Computed values

According to r2SCAN meta-GGA, Ti$_{3}$Pd$_{2}$Pt$_{3}$ (Immm) has a zz component of the Pd electric-field-gradient tensor in its principal axis system of 4.31 ×10²¹ V/m², a η of the EFG at Pd of 0.55, an absolute value of eQV_zz/h at the palladium nucleus of 68.8 MHz and a Pd NQR frequency ν$_{NQR}$ (highest line) of 19.6 MHz.
According to DFT-LDA, Cd$_{2}$Y (Fd$\bar{3}$m) has a cell volume per atom of 22.2 Å3/atom. Measurements on Cd2Y (P-3m1) find a volume of 24.09 Å³/atom (diffraction).
At the r2SCAN meta-GGA level, Ti$_{3}$AgZn$_{4}$ (Pmmm) shows a partial DOS of Ti 3d states at E$_{F}$ per eV and Ti atom of 1.21, a partial DOS of Ag 4d states at E$_{F}$ per eV and Ag atom of 0.050 and a partial DOS of Zn 3d states at E$_{F}$ per eV and Zn atom of 0.016.
At the r2SCAN meta-GGA level, MgPdPtIn (F-43m) shows an elastic shear modulus of 29.5 GPa, a modulus of elasticity in tension of 82.5 GPa, a Poisson's ratio of 0.40, a density of 11 g cm⁻³, a modulus of hydrostatic compression of 137 GPa and a universal anisotropic index of 12.